formula, space group, case, theory, remark, result, measured
BeZnSi2P4, I-4, calculated at 600 K, DFT (r2SCAN), -, phonon thermal conductivity along the a axis 17 W/(m·K); b-axis lattice thermal conductivity 17 W/(m·K); lattice thermal conductivity along the c axis 16 W/(m·K), -
GeSiON2, P2_1, calculated at 300 K, DFT (r2SCAN), -, median mean free path (MFP) of heat-conducting phonons 290 nm; median vg of heat-carrying phonons 4.4 km/s; median lifetime of the phonons responsible for heat conduction 50 ps, -
InScGaAl2N5, Cm, -, PET-OMAD-S (machine-learned potential), -, cell volume per atom 12.3 Å^3/atom, -
BaSrSnO4, Cmcm, -, DFT (r2SCAN), -, pressure derivative of the highest mode frequency 10.4 cm-1/GPa; Grüneisen parameter of the highest-frequency mode 1.63; min. Grüneisen γ (modes ≥ 50 cm-1) 0.23; B 117 GPa, -
IrSiS, P2_1/c, -, r2SCAN+rVV10, -, shear modulus of elasticity 119 GPa; modulus of elasticity in tension 294 GPa, -
Ca2Ir3O8, C2/m, -, DFT (r2SCAN), -, largest spin magnetic moment in an atom-centered sphere 0.41 μ_B, -
α-SnO, P4/nmm, Sn vacancy paired with an Y-for-Sn substitution, DFT (r2SCAN), -, binding energy Eb for (Y_Sn–V_Sn)⁻¹ from Y_Sn⁺¹ + V_Sn⁻² (positive = bound) 0.70 eV, -
HgInCl, F-43m, -, hybrid DFT (HSE06), -, calculated Eg^dir 2.339 eV, -
a-Al25Hf12.5O62.5 (at.%), -, "Si-for-Al substitution, ⟨…⟩ over sites", DFT (r2SCAN), the same calculation in HSE06 failed its lab check; a learned potential made the glass, donor level (+1/0) above Ev 4.03 eV; acceptor level (0/-1) above Ev 3.45 eV; transition level (+1/-1) above Ev 3.74 eV, -
PtCu3, P4/nmm, -2.4% (001) biaxial strain, DFT (r2SCAN), -, cell length a 2.658 Å; unit-cell edge length c 14.09 Å; ρ 12.87 g/cm^3; ⟨dNN⟩ 2.536 Å; shortest Pt nearest-neighbour distance 2.637 Å; maximum first-shell bond length around platinum 2.834 Å, -
Lu(NO3)(OH)2, P2_1, -, r2SCAN+rVV10, -, E_form -1.66 eV per atom, -
Ti2CAs, P6_3/mmc, -, DFT (r2SCAN), -, cell volume per atom 13.3 Å^3/atom, -
Ni10Co5OsTe32, C2/m, -, DFT (r2SCAN), -, E_form -0.19 eV per atom, -
charge-disproportionated CaFeO3, -, -, r2SCAN+U, -, net magnetic moment μ 0.80 μB/atom, -
KYb(BH4)4, C2/c, -, DFT (r2SCAN), -, net magnetic moment μ 0.00 μB/atom, -
LaGaSn, P3m1, -, r2SCAN+rVV10, -, cell volume per atom 26.8 Å^3/atom, -
MgB4, Pnma, "(001) face, film 14.8 angstroms in thickness", DFT (r2SCAN), -, surface energy 2.37 J/m^2, -
Ba2AgGa2, C2/m, -, DFT (r2SCAN), -, absorptive part of the interband relative permittivity at 3 eV 6.9; absorptive part of the interband relative permittivity at 5 eV 5.1, -
ZnIn2S4, I-42m, -, DFT (r2SCAN), -, non-SOC r2SCAN band gap 1.95 eV, "ZnIn2S4 (hexagonal layered, P63mc): band gap = 2.29 eV (powder, UV-Vis diffuse reflectance)"
TiW3, P4/mmm, -, DFT (r2SCAN), -, "ωp (E ∥ a) 7.2 eV; ħω_p,c 7.2 eV", -
BaLa4Mg5, P4/mmm, -, DFT (r2SCAN), -, bulk resistivity times mean free path along the axis where the product is largest 28.8 ×10⁻¹⁶ Ω m²; transport spin polarisation 0.0 %, -
Ca8LaPd6, R-3, -, DFT (r2SCAN), -, reflectance (λ = 450 nm) 39 %; reflectance (λ = 550 nm) 52 %; reflectance (λ = 633 nm) 58 %; reflectance (λ = 650 nm) 58 %, -
"cubic Al(111) grown on hexagonal Pd2Ge(10-10), fit 2", -, -, r2SCAN+rVV10, -, work of interfacial separation 2.91 J/m^2; shortest nearest-neighbor distance across the interface 2.41 Å; junction contact potential -0.540 eV, -
KCu4Se3, P4/mmm, -, DFT (r2SCAN), -, magnitude of the Cu quadrupole coupling constant 17.3 MHz; highest nuclear quadrupole resonance frequency of copper 8.67 MHz, -
Hf2Ir2Co2InGa, P-4m2, +2% biaxial strain in the (001) plane, PET-OMat-S (machine-learned potential), -, ΔE vs. the undeformed cell 10.08 meV per atom; average in-plane stress (tensile positive) 5.243 GPa, -
Cu5Au, Amm2, -, DFT (r2SCAN), -, absorptive part of the interband relative permittivity at 0.5 eV 68; absorptive part of the interband relative permittivity at 0.75 eV 18; absorptive part of the interband relative permittivity at 1 eV 6.6; absorptive part of the interband relative permittivity at 1.25 eV 4.1; absorptive part of the interband relative permittivity at 1.5 eV 5.7; absorptive part of the interband relative permittivity at 2 eV 13, -
C2H7N4O5PZn, P2_1/c, -, r2SCAN+rVV10, -, EFG Vzz (Zn) 3.75 ×10²¹ V/m²; zinc electric field gradient (EFG) asymmetry parameter 0.51; magnitude of the Zn quadrupole coupling constant 11.1 MHz; highest nuclear quadrupole resonance frequency of zinc 3.18 MHz; EFG Vzz (P) -2.97 ×10²¹ V/m²; phosphorus electric field gradient (EFG) asymmetry parameter 0.99, -
Ca3Ni2, Cmmm, -, DFT (r2SCAN), -, bulk resistivity times mean free path along the axis where the product is largest 41.0 ×10⁻¹⁶ Ω m², -
CdI2-type MgI2, -, -, hybrid DFT (HSE06), -, calculated energy gap 4.46 eV, -
a-(HfO2)0.61(TiO2)0.39, -, -, r2SCAN+rVV10, a learned potential made the glass; this method failed its lab check; its conductivities tend to be low, Allen-Feldman thermal conductivity at 100 K 0.397 W/(m·K); Allen-Feldman thermal conductivity at 150 K 0.575 W/(m·K); Allen-Feldman thermal conductivity at 200 K 0.713 W/(m·K); Allen-Feldman thermal conductivity at 250 K 0.815 W/(m·K); Allen-Feldman thermal conductivity at 400 K 0.984 W/(m·K); Allen-Feldman thermal conductivity at 500 K 1.04 W/(m·K), -
Ba6Te2Se3S, C2/m, at 300 K, r2SCAN+rVV10, -, frequency below which phonons contribute 50% of κL in 100 nm grains 46 cm-1; frequency below which phonons contribute 90% of κL in 100 nm grains 87 cm-1, -
MnTeI, Pmmn, -, r2SCAN+rVV10, -, absolute local spin moment on Mn including SOC 4.12 μ_B; absolute local spin moment on Te including SOC 0.18 μ_B; total spin moment M_spin with spin–orbit coupling (SOC) 4.03 μB per formula unit, -